DFT results

At the HISS level, tetragonal FeMoTi2 in P4/mmm shows an electronic density of states near the Fermi level (within about 0.2 eV) of 0.667 states/eV per atom and a Fermi-surface average of vF of 5.596 10⁵ m/s. According to WC, tetragonal AsNi6Si in P4/mmm (same cell size and shape as Ni6SiSb) (remark: doubtful: the average over energy may be far from the value at the Fermi level itself, and can even change the other way) has an electronic density of states near the Fermi level (within about 0.2 eV) of 0.688 states/eV per atom. At the PBEsol level, orthorhombic HfNb8Ti in Cmmm (biaxial ε∥ = +4.5%, (010) plane) shows an electronic density of states near the Fermi level (within about 0.2 eV) of 1.427 states/eV per atom, an E(ε) − E(0) of 21.63 meV/atom and a direction-averaged in-plane stress σip (positive for tension) of 4.764 GPa. According to PBEsol, RhAs in Pnma (-1.6% uniaxial strain along [001]) has an electronic density of states near the Fermi level (within about 0.2 eV) of 0.475 states/eV per atom, an E(ε) − E(0) of 1.929 meV/atom and a longitudinal stress in uniaxial tension (+) or compression (−) of -2.465 GPa. According to vdW-DF3-opt2, the (100) surface of Zr4Zn2S in C2/m (8.9 Å film) has an electronic density of states near the Fermi level (within about 0.2 eV) of 1.159 states/eV per atom. At the PBEsol level, tetragonal AsSU in P4/nmm shows an electronic density of states near the Fermi level (within about 0.2 eV) of 1.620 states/eV per atom, a degree of spin polarisation around EF of 78.68 % and a maximum local spin moment of 1.855 μB. Measurements on AsSU (P4/nmm) find an ordered moment of 1.24 μB (for U, 4 K, neutron powder diffraction). At the PBEsol level, Cu2SbTe in Amm2 shows an electronic density of states near the Fermi level (within about 0.2 eV) of 0.394 states/eV per atom, a Fermi-surface average of vF of 7.460 10⁵ m/s, a Hill-averaged shear modulus GH of 25.65 GPa, an aggregate Young's modulus Y (VRH) of 67.51 GPa, a directionally averaged bare plasma frequency of 6.074 eV and a ρ × λ (directional average) of 12.42 10⁻¹⁶ Ω m². According to TM, C11b molybdenum digermanide (uniaxial [110] strain of +0.8%) has an electronic density of states near the Fermi level (within about 0.2 eV) of 0.201 states/eV per atom, a Fermi-surface average of vF of 4.151 10⁵ m/s, an E(ε) − E(0) of 0.838 meV/atom and a longitudinal stress in uniaxial tension (+) or compression (−) of 2.403 GPa. According to LDA, tetragonal Co2GeNi2Si in P4mm has an electronic density of states near the Fermi level (within about 0.2 eV) of 1.137 states/eV per atom and a maximum local spin moment of 0.000 μB. At the HSE06 level, AlGa3NAs3 in Pm shows an electronic density of states near the Fermi level (within about 0.2 eV) of 0.014 states/eV per atom. At the OFR2 level, monoclinic tungsten oxydichloride in C2/m shows an electronic density of states near the Fermi level (within about 0.2 eV) of 0.249 states/eV per atom. According to PBEsol+SOC, orthorhombic PSc2Se in Pmmn (biaxial ε∥ = +1.5%, (001) plane) has an electronic density of states near the Fermi level (within about 0.2 eV) of 0.365 states/eV per atom. According to optB88-vdW, D022 vanadium trialuminide in I4/mmm has an electronic density of states near the Fermi level (within about 0.2 eV) of 0.241 states/eV per atom and a Fermi-surface average of vF of 1.963 10⁵ m/s. According to optB88-vdW, rhombohedral La2PtTe in R-3m has an electronic density of states near the Fermi level (within about 0.2 eV) of 0.612 states/eV per atom and a Fermi-surface average of vF of 2.889 10⁵ m/s. At the r²SCAN level, hexagonal Al2CuPtTi2(11-20) in P-6m2 (d_slab = 8.7 Å) shows an electronic density of states near the Fermi level (within about 0.2 eV) of 0.919 states/eV per atom. According to HSE06, rhombohedral Cd3Se3Te2Zn2 in R3m has an electronic density of states near the Fermi level (within about 0.2 eV) of 0.133 states/eV per atom. According to HSE06, orthorhombic Mo5Ta in Cmmm has an electronic density of states near the Fermi level (within about 0.2 eV) of 0.398 states/eV per atom. According to LDA, hexagonal InN2PbTi4 in P-6m2 (ε_biax = -3.6% in the (0001) plane, all other strains zero) has an electronic density of states near the Fermi level (within about 0.2 eV) of 0.619 states/eV per atom. At the r²SCAN level, Ru2Al3 in I4/mmm shows an electronic density of states near the Fermi level (within about 0.2 eV) of 0.244 states/eV per atom. According to rSCAN, rhombohedral OZr3 in R-3c has an electronic density of states near the Fermi level (within about 0.2 eV) of 0.380 states/eV per atom. According to HSE06, orthorhombic CoIr2Sc3(010) in Cmmm (d_slab = 20.1 Å) has an electronic density of states near the Fermi level (within about 0.2 eV) of 0.262 states/eV per atom, a degree of spin polarisation around EF of 22.10 % and a maximum local spin moment of 1.823 μB. At the PBEsol level, monoclinic OSe2VY in C2/m shows an electronic density of states near the Fermi level (within about 0.2 eV) of 0.732 states/eV per atom, a degree of spin polarisation around EF of 96.71 % and a maximum local spin moment of 1.753 μB. At the PBEsol+SOC level, hexagonal CeHS in P6_3/mmc (same cell size and shape as CeSeH) shows an electronic density of states near the Fermi level (within about 0.2 eV) of 2.277 states/eV per atom, a maximum local spin moment of 0.862 μB and a maximum absolute m_orb over all atomic sites of 0.868 μB. At the r²SCAN+SOC level, orthorhombic HfN2Nb(100) in Pbcm (d_slab = 12.2 Å) shows an electronic density of states near the Fermi level (within about 0.2 eV) of 0.420 states/eV per atom.